Q: What does a hybrid's calculation of manganese's light (HSE06 ΔSCF on r²SCAN+U's structure, scaled to measurement) give for Mg5Ca3F16 (#13) (ion: Mn2+)?
A: The Mn²⁺ emission energy is 2.45 eV.

Q: What does a hybrid's calculation of manganese's light (HSE06 ΔSCF on r²SCAN+U's structure, scaled to measurement) give for Mg2Ga2S5 (P-3m1)?
A: The Mn²⁺ emission energy is 1.587 eV.

Q: What does a hybrid's calculation of manganese's light (HSE06 ΔSCF on r²SCAN+U's structure, scaled to measurement) give for SrH2F4 (#70)?
A: The Mn²⁺ emission energy is 2.44 eV.

Q: What does a hybrid's calculation of manganese's light (HSE06 ΔSCF on r²SCAN+U's structure, scaled to measurement) give for rock-salt MgSe?
A: The Mn²⁺ emission energy is 1.965 eV.

Task: estimate the a hybrid's calculation of manganese's light (HSE06 ΔSCF on r²SCAN+U's structure, scaled to measurement) result for SnCaTeO6 (#149).
Answer: Mn²⁺ emission energy 2.5 eV

Task: estimate the a hybrid's calculation of manganese's light (HSE06 ΔSCF on r²SCAN+U's structure, scaled to measurement) result for Mg2Ge3O8 (#12).
Answer: Mn²⁺ emission energy 1.779 eV